DFT results

r²SCAN predicts that Ca2Ir3PtGe4 (P-4m2) has a shear elastic modulus of 37.9 GPa, a modulus of elasticity in tension of 105 GPa, a lateral contraction ratio ν of 0.38, a volumetric mass density of 10.5 g/cm3, a bulk modulus of 143 GPa and a universal anisotropic index of 0.74. r2SCAN+rVV10 predicts that potassium lithium hafnium chloride (KLiHfCl6) (P-31c, No. 163) has a volume per atom of 27.1 Å3/atom. r²SCAN predicts that SrCaCu2Zn2 (P-3m1) has a shear elastic modulus of 17.1 GPa, a modulus of elasticity in tension of 45.9 GPa, a lateral contraction ratio ν of 0.34, a volumetric mass density of 4.85 g/cm3, a bulk modulus of 45.3 GPa and a universal anisotropic index of 0.28. r²SCAN gives the Mg-Ir compound Mg2Ir (I4/mmm, No. 139) a mean Bader effective charge Q_B of Mg of 1.53 e and a mean Bader effective charge Q_B of Ir of -3.06 e. r2SCAN+rVV10 gives a film of Zn (0001) on TiO2-terminated SrTiO3 (001) (cubic perovskite structure) a film–substrate separation of 2.49 Å. G₀W₀@r2SCAN gives scandium hafnium nitride (Sc4HfN5) (Immm, No. 71) a G0W0 quasiparticle lifetime of electrons 2 eV above the Fermi level of 5.6 fs, a G0W0 electron inelastic mean free path at 2 eV of 4.5 nm, a G0W0 electron inelastic mean free path at 5 eV of 0.8 nm, a G0W0 hole lifetime at 2 eV of 24.5 fs and a hole λ_inel (2 eV, G₀W₀) of 9.9 nm. r²SCAN gives Mg2CrN3 (Cmc21) a Mg RMS displacement per axis at 0 K of 0.053 Å, a Cr RMS displacement per axis at 0 K of 0.036 Å and a N RMS displacement per axis at 0 K of 0.054 Å. r²SCAN gives copper silver tin antimonide (CuAg5Sn2Sb2) (Pm, No. 6) a volume per atom of 20.9 Å3/atom. r²SCAN gives Mo8Ta3Sc9Ge4Si12 (Pm, No. 6) a bulk modulus K of 163 GPa. r2SCAN with HSE06 band edges predicts that AlGaN2 (000-1) with a Ni2B overlayer (remark: this method failed its lab check) has an E_c − E_F at the interface of 1.67 eV and an E_F − E_v at the interface of 2.52 eV. r²SCAN predicts that the (10-14) facet of thorium zirconium carbide (ThZrC2) (R-3m, No. 166) has a workfunction of 3.22 eV. r2SCAN+rVV10 predicts that strontium silver chloride (Sr2AgCl6) (P21/c, No. 14) has an avg. Bader vol. (Ag) of 16.1 Å3, an avg. Bader vol. (Sr) of 18.3 Å3 and an avg. Bader vol. (Cl) of 29.1 Å3. r²SCAN predicts that cobalt aluminum silicide (Co2Al3Si) (Fd-3m, No. 227) has a volume per atom of 12.5 Å3/atom. r2SCAN+SOC predicts that holes in alpha-AgSbS2 (C2/c) has a S at carrier concentration 1e+18 cm⁻³ and T = 600 K of 742 μV K⁻¹, a S at carrier concentration 1e+19 cm⁻³ and T = 600 K of 543 μV K⁻¹, a S at carrier concentration 1e+20 cm⁻³ and T = 600 K of 347 μV K⁻¹ and a S at carrier concentration 1e+21 cm⁻³ and T = 600 K of 160 μV K⁻¹. In experiments on CuInS2 (I-42d), the electron mass is 0.16 m_e. r²SCAN gives copper indium disulfide (Pnma, No. 62) a conduction-band effective mass along c of 0.11 m_e, an electron effective mass along [100] of 0.12 m_e and an electron effective mass along b of 0.12 m_e. r2SCAN+rVV10 predicts that MnN2O2 (P21/m, No. 11) has a hole eff. mass (b direction) of 3.9 m_e and a hole effective mass along the a axis of 16 m_e. r2SCAN+U gives cerium uranium chloride (CeUCl6) (P-6, No. 174) an E_f of -2.52 eV/atom. r2SCAN+rVV10 with HSE06 band edges gives a selenium self-interstitial (Se_i) in cinnabar-type mercuric selenide a no. of unpaired electrons for defect charge +2 of 0.00, a no. of unpaired electrons for defect charge +1 of 1 and a no. of unpaired electrons for defect charge 0 of 0.00. r2SCAN with HSE06 band edges gives a substitutional magnesium impurity at the gallium site (Mg_Ga) in CaGaO4B (Ccc2, No. 37) (remark: further charges may be stable) a ZPL position for electron capture by a center of charge 0 of 3.66 eV, a d_FC (electron capture, initial charge state 0) of 1.24 eV, an avg. phonon energy (e⁻ capture at q = 0) of 64 meV, a lower bound on the electron–phonon coupling strength (Huang–Rhys S) for electron capture at defect charge 0 of 19.4, a classical ΔE_b for nonradiative electron capture at charge 0 of 1.18 eV and an E_em (radiative e⁻ capture, initial charge 0) of 2.42 eV. r2SCAN+rVV10 gives the Sr-Bi compound SrBi (C2/m, No. 12) a shortest Bi–Bi bond length of 3.11 Å and a minimum Sr–Bi interatomic distance of 3.40 Å. PBEsol predicts that a substitutional bismuth impurity at the sulfur site (Bi_S) (site 8 of 8) in magnesium zinc sulfide (MgZn3S4) (P3m1, No. 156) (4.17% Bi-doped) (remark: doubtful: the moment doesn't fit the electron count, so bands are partly filled on this k-mesh) has a net spin magnetic moment per cell of 0.750 Bohr magnetons and a largest on-site spin moment of 0.160 Bohr magnetons. r2SCAN+U gives CuAg2P4O12 (C2/c, No. 15) a formation energy relative to the convex hull of 0.0 meV atom⁻¹ and a volumetric mass density of 4.06 g/cm3. TPSS predicts that titanium niobium carbide (TiNb4C4) (I4/m, No. 87) has a density of states within about 0.2 eV of the Fermi energy of 0.470 states/eV per atom. r2SCAN+rVV10 predicts that Sb2O6S (P21212, No. 18) has a magnitude of C_Q(S) of 2.04 MHz and a frequency of the uppermost S NQR line of 1.10 MHz.